Calculated properties

InZr₂TiN₅ in P6₃/mmc, No. 194 by DFT (r2SCAN) -> volume per atom 13.6 Å3/atom
Fe14ZnGe in Cmmm by DFT (r2SCAN) -> volume per atom 11.9 Å3/atom
Ac(HF)(BF₄)₂F in P2₁/m, No. 11 by DFT (r2SCAN) -> volume per atom 13.5 Å3/atom
In₃Al₃Sb₂As₄ in P3m1, No. 156, at 4 GPa by DFT-PBEsol -> volume per atom 25.9 Å3/atom
Ba2Pd2Al in Fdd2 by DFT (r2SCAN) -> volume per atom 27.3 Å3/atom
In₂AlAs₂Sb in P-3m1, No. 164, -0.5% biaxial strain in the (0001) plane by MACE-MPA-0 (machine-learned potential) -> volume per atom 23.4 Å3/atom
Hf₂Ni₄ZnGa in P-3m1, No. 164, +0.8% uniaxial strain along [1-100] by DFT-PBEsol -> volume per atom 13.9 Å3/atom
Ce3In5 in Cmcm by DFT (r2SCAN) -> volume per atom 28.4 Å3/atom
Ni2AuSn2 in P3m1 by HSE12 -> volume per atom 16.7 Å3/atom
Pb₂MgSSe₂ in Imm2, No. 44 by SevenNet-l3i5 (machine-learned potential) -> volume per atom 26.0 Å3/atom
Zr₃Mo₂C₂N₃ in R3m, No. 160, at 5 GPa by DFT-PBEsol -> volume per atom 11.1 Å3/atom
ordered Zr₂Al₀.₅In₀.₅ in Pm, No. 6 by PET-OMat-S (machine-learned potential) -> volume per atom 21.6 Å3/atom
Na3As in P63/m by r2SCAN+rVV10 -> volume per atom 29.6 Å3/atom; vs observed: Na3As (P63/mmc): volume = 25.17 Å³/atom (diffraction)
CuZr₂As₃ in P-4m2, No. 115 by PET-OMat-S (machine-learned potential) -> volume per atom 18.7 Å3/atom
MnFe₂Co₃ in P4/mmm, No. 123 by hybrid DFT (HSE06) -> volume per atom 12.0 Å3/atom
Cs2CdGeS4 in I-4 by hybrid DFT (HSE06) -> volume per atom 31.1 Å3/atom